Calculated properties

Crystal & Space group & System & Theory & Remark & Result & experiment \\
\hline
SrCuAg & I$\bar{4}$m2 & - & r2SCAN & - & first-neighbor distance r(Cu–Cu) 2.38 Å; nearest-neighbour bond length d(Cu–Ag) 2.57 Å; nearest-neighbour bond length d(Sr–Cu) 3.29 Å; nearest-neighbour bond length d(Sr–Ag) 3.36 Å & - \\
La$_3$Pd$_{13}$B$_2$ & P6/mmm & - & r2SCAN & - & real permittivity ε′ at 633 nm -0.51; ε″(633 nm) 19 & - \\
(101)-oriented PtAu$_4$ surface & I4/m & - & r2SCAN & - & E$_{vac}$ − E$_F$ 5.1 eV & - \\
ScIn$_2$Se$_4$ & R$\bar{3}$m & - & r2SCAN+rVV10 & - & plasma energy 2.35 eV; root-mean-square Fermi velocity 3.30 ×10⁵ m/s; electrical resistivity times electron MFP 31.0 ×10⁻¹⁶ Ω m²; smallest intraband plasma frequency 2.34 eV; ω$_p$,max 2.35 eV; figure of merit ρλ along the optimal transport axis 29.1 ×10⁻¹⁶ Ω m² & - \\
VMnFeGa & F$\bar{4}$3m & double counting: fixed, kelvin: 600 & PBEsol+DMFT at 600 K with a fixed double counting & - & minimum of the magnetic-ion character at the VBM and at the CBM (DMFT, 0 if gapless or if the gap is set by a wide band) 0.00 % & - \\
Cu$_3$AsS$_4$ & Pmn2$_1$ & biaxially strained by +0.5% in the (100) plane & r2SCAN & - & average volume per atom 18 Å3/atom & unstrained Cu3AsS4 (Pmn21): volume = 18.27 Å³/atom (diffraction) \\
AgMnPaS$_4$ & Imma & - & r2SCAN & - & Néel point 47 K; magnetic transition temperature from mean-field theory (MFT) 64 K; Curie-Weiss temperature θ$_{CW}$ -86 K; spin-wave bandwidth 7.8 meV; highest magnon speed 4.5 km s⁻¹; velocity of the slowest spin waves 3.3 km s⁻¹ & - \\
tetragonal CdZnTe$_2$(112) [zincblende (110)]/tetragonal InGaSb$_2$(100) [zincblende (110)] heterointerface, lattice match 4 & - & - & r2SCAN+rVV10 with dielectric-dependent hybrid r2SCAN band edges & not checked against measurements & valence-band edge of the film above that of the substrate -0.91 eV; conduction-band edge of the film above that of the substrate 0.84 eV & - \\
KSr$_2$RuO$_5$ & Immm & - & r2SCAN & - & distance to the convex hull 0.0 meV atom⁻¹; cohesive energy E$_c$ 4.96 eV/atom; ρ$_{calc}$ 4.84 g cm⁻³ & - \\
Ca$_4$GeS$_5$ & I4 & - & MS1 & doubtful: the cell isn't fully relaxed & m$_h$* (harmonic average over directions) 0.772 m₀ & - \\
PdAu$_2$Sn$_4$ & C2/m & - & r2SCAN & - & C$_{44}$ 30.1 GPa; C$_{55}$ 37.9 GPa; C$_{66}$ 33.3 GPa; C$_{15}$ -12.9 GPa; C$_{25}$ -0.1 GPa; C$_{35}$ 9.1 GPa & - \\
(0001)-oriented Gd$_6$FeBi$_2$ surface & P$\bar{6}$2m & top layer Gd$_3$Fe, then Gd$_3$Bi$_2$ & r2SCAN+rVV10 & - & E$_{vac}$ − E$_F$ 3.1 eV & - \\
Sr$_3$Au$_2$ & R$\bar{3}$ & strontium vacancy diffusion, path: the easiest & r2SCAN on a learned potential's paths & - & diffusion barrier 1.09 eV & - \\
4H-SrMnO3 & P63/mmc & (10-10) surface, ending in half a plane of Sr2O2 over 2 O, from the bulk band edges & r2SCAN+U & - & E$_{vac}$ − E$_{VBM}$ 4.9 eV & - \\
TiMoCo$_{10}$ & R$\bar{3}$ & - & PBEsol & - & average volume per atom 11 Å3/atom & - \\
Ge$_2$SeS & R3m & p-type transport & HSE06 with spin–orbit coupling & - & maximum power factor per unit relaxation time (PF/τ) at 300 K 5.7 ×10¹⁰ W/(m K² s); maximum power factor per unit relaxation time (PF/τ) at 600 K 14 ×10¹⁰ W/(m K² s); maximum power factor per unit relaxation time (PF/τ) at 900 K 23 ×10¹⁰ W/(m K² s) & - \\
Ba$_2$CoRuO$_6$ & Cm & - & r2SCAN+U & - & net magnetization 0.32 T & - \\
Zn$_5$SSe$_3$Te & R3m & - & Stillinger-Weber (force field) & without LO-TO splitting & highest-frequency Γ mode without LO–TO splitting 425 cm-1 & - \\
stibiocolumbite (NbSbO$_4$) & - & - & HSE06 & - & net magnetic moment μ 0.0 μB/atom & - \\
MnAuZn$_4$ & P6/mmm & - & r2SCAN & - & Zn NQCC (absolute value) 9.87 MHz; highest pure quadrupole resonance frequency of zinc 2.96 MHz & - \\
Ir$_3$Si$_5$ & P2$_1$/c & - & r2SCAN & - & energy spacing of the two uppermost valence bands 0.00 eV & - \\
SrLiTeF & P4/nmm & - & r2SCAN & - & average volume per atom 22 Å3/atom & - \\
MnGaAl & Amm2 & - & r2SCAN & - & bulk modulus B 93 GPa & - \\
Ti4Ag2Al9Fe & Cm & close pair & PBEsol & doubtful & pair association energy (negative favors association) 0.486 eV & - \\